Simulation summary

compound	symmetry	case	theory	remark	result	experiment
Pd₄Ca₃Sr₃	Amm2, No. 38	-	r2SCAN meta-GGA	metallic, and in good metals electrons carry most of the heat	Pugh's ratio B/G 2.04; P-wave velocity VP 3.65 km s⁻¹; vt 1.99 km s⁻¹; average sound speed v_avg 2.22 km s⁻¹; θD 219 K; glass limit of κ_lat 0.47 W/mK	-
MoGaLaCaO₆	Pc, No. 7	-	the spin-polarised Bethe-Salpeter equation (on G0W0's levels from HSE06)	-	BSE energy of the first d-d exciton 0.25 eV	-
HfNiTl₂O₆	R3, No. 146	-	r2SCAN+U	-	nickel electric field gradient (Vzz) -0.159 ×10²¹ V/m²; electric field gradient asymmetry η at the nickel nucleus 0.03; size of the Ni NMR quadrupolar coupling CQ 0.625 MHz; highest NQR transition frequency for Ni 0.312 MHz; hafnium electric field gradient (Vzz) 3.70 ×10²¹ V/m²; electric field gradient asymmetry η at the hafnium nucleus 0.01	-
MgBa₄Si₂N₆	Fddd, No. 70	N monovacancy (V_N), 32h site at (0.09, 0.37, 0.44), under the most favorable growth conditions for the defect	r2SCAN with HSE06 band edges	further charges may be stable	E_form at the VBM (q = +3) -1.94 eV; E_form at the VBM (q = +2) -1.58 eV; E_form at the VBM (q = +1) -0.65 eV	-
Sr5As2OSe	Cmc21	at 300 K	r2SCAN+rVV10	-	median phonon group velocity (heat-carrying modes, minimum-κ direction) 1.3 km s⁻¹; median τph (heat carriers, lowest-κ direction) 5.9 ps	-
orthorhombic KCNS	-	-	MACE-MPA-0 (machine-learned potential)	-	formation energy per atom -0.50 eV per atom	formation enthalpy = -200.16 kJ/mol (298 K)
SnAgSbS₄	Imma, No. 74	-	r2SCAN meta-GGA	-	second-order elastic constant C44 20.0 GPa; second-order elastic constant C55 25.8 GPa; second-order elastic constant C66 9.4 GPa	-
PdBr₂	C2/c, No. 15	-	r2SCAN+rVV10	-	largest phonon frequency in the Brillouin zone 264 cm-1; average phonon frequency 134 cm-1; TD derived from the average phonon frequency 257 K; largest gap in the vibrational density of states (VDOS) 23 cm-1; zero-point energy 24.9 meV/atom; gravimetric heat capacity at constant volume (298 K) 0.269 J/(g K)	-
Cd₂SeS	I-42d, No. 122	-	r2SCAN+rVV10	-	shear modulus 15.2 GPa; Young's modulus 42.1 GPa; Poisson's ratio σ 0.38; density 5.23 g cm⁻³; bulk modulus (K) 58.4 GPa; universal anisotropy index (5G_V/GR + KV/KR − 6) 1.4	-
Ga₂InZn₃Pt₈Ti₂	I4/mmm, No. 139	-	r2SCAN+rVV10	doubtful: it includes the strain energy of another functional's geometry	formation energy per atom -0.70 eV per atom	-
Zn₂Ge₂As₃P	C2, No. 5	Li substituting for Zn (Li_Zn), growth conditions most conducive to defect formation	r2SCAN with HSE06 band edges	-	defect formation energy at mid-gap 0.22 eV	-
PdCoZnO₄	Imma, No. 74	-	r2SCAN+U	-	average vibrational frequency of the zinc atoms 176 cm-1; average vibrational frequency of the cobalt atoms 221 cm-1; average vibrational frequency of the palladium atoms 266 cm-1; average vibrational frequency of the oxygen atoms 459 cm-1	-
Mo2TiTe6	R-3	-	BEEF-vdW	-	DOS near EF (about ±0.4 eV) 0.577 states/eV per atom	-
beta-AgI	-	using the r2SCAN-rVV10 relaxed structure	HLE17	-	calculated bandgap energy 2.76 eV	band gap = 2.8 eV
amorphous Zr47Al31Hf11Y11 oxide	-	-	r2SCAN+rVV10	a learned potential made the glass	harmonic phonon specific heat at 100 K 0.171 J/(g K); harmonic phonon specific heat at 150 K 0.274 J/(g K); harmonic phonon specific heat at 200 K 0.356 J/(g K); harmonic phonon specific heat at 250 K 0.419 J/(g K); harmonic phonon specific heat at 300 K 0.466 J/(g K); harmonic phonon specific heat at 400 K 0.526 J/(g K)	-
TaMgLaSrO₆	Pc, No. 7	at T = 600 K	r2SCAN meta-GGA	-	median heat-carrier MFP 29 nm; median group velocity of heat-carrying phonons 3.1 km s⁻¹; median relaxation time of heat-carrying phonons 6.2 ps	-
AuNiSr₂	P6₃/mmc, No. 194	-	vdW-DF2	-	DOS near EF (about ±0.2 eV) 0.778 states/eV per atom	-
CuPd₈Ni₂	C2/m, No. 12	-	r2SCAN with spin–orbit coupling	-	spin magnetization 0.34 T	-
CeBaTl₂Se₄	P2/m, No. 10	-	r2SCAN+rVV10	-	average net Bader charge per Tl atom 0.56 e; average net Bader charge per Ba atom 1.41 e; average net Bader charge per Ce atom 1.84 e; average net Bader charge per Se atom -1.09 e	-
Pd₂Mg	Pnma, No. 62	neutral Pd monovacancy (V_Pd), 4c position, (x, y, z) = (0.16, 0.25, 0.43), palladium-rich environment	r2SCAN meta-GGA	-	unrelaxed formation energy E_f 1.40 eV; ΔM_tot 0.0 μ_B	-
NiAg₂GeSe₄	Pmn2₁, No. 31	-	r2SCAN meta-GGA	-	cell volume per atom 23.5 Å3/atom	-
ZrMg₆S₈	Fm-3m, No. 225	-	HSE06 hybrid DFT	-	calculated bandgap energy 3.01 eV	-
FePt3Ga	C2/c	-	r2SCAN meta-GGA	-	Fe atomic magnetic moment μ(Fe) 3.38 μ_B	-
SrNi2Rh3	P6/mmm	-	r2SCAN meta-GGA	-	width of the hyperbolic frequency range 0.00 eV; mean ε2 over 800–2500 nm (interband only, no Drude term) 55	-